Calculated properties

As measured, AlGeMn (P4/nmm) has a band gap of 0 eV (metallic, no gap). Calculations on C38-type AlGeMn (double counting: fixed, kelvin: 600) with PBEsol+DMFT at 600 K with a fixed double counting, paramagnetic yield a paramagnetic DMFT band gap of 0.0 eV, a largest dynamically screened local magnetic moment along a single axis in the paramagnetic phase (DMFT) of 2.1 μB and a maximum root-mean-square z component of the instantaneous local moment in DMFT of 2.71 μB. With PBEsol+DMFT at 600 K with a fixed double counting, paramagnetic, we obtain for AuNiPd2 (P4/mmm, no. 123) (double counting: fixed, kelvin: 600) a paramagnetic DMFT band gap of 0.0 eV, a largest dynamically screened local magnetic moment along a single axis in the paramagnetic phase (DMFT) of 0.7 μB and a maximum root-mean-square z component of the instantaneous local moment in DMFT of 1.07 μB. With PBEsol+DMFT at 600 K with a fixed double counting, paramagnetic, we obtain for Co2NbPt (I4/mmm, no. 139) (double counting: fixed, kelvin: 600) a paramagnetic DMFT band gap of 0.0 eV, a ratio of the DMFT effective mass to the band mass of 2.1, a γ per formula unit (DMFT) of 42.4 mJ/(mol K²), a largest dynamically screened local magnetic moment along a single axis in the paramagnetic phase (DMFT) of 0.7 μB and a maximum root-mean-square z component of the instantaneous local moment in DMFT of 1.74 μB. With PBEsol+DMFT at 600 K, paramagnetic, we obtain for CsCo2O6 (Fd-3m) (double counting: following, kelvin: 600) a paramagnetic DMFT band gap of 0.0 eV, a ratio of the DMFT effective mass to the band mass of 1.8, a γ per formula unit (DMFT) of 80.6 mJ/(mol K²), a largest dynamically screened local magnetic moment along a single axis in the paramagnetic phase (DMFT) of 1.0 μB and a maximum root-mean-square z component of the instantaneous local moment in DMFT of 1.84 μB.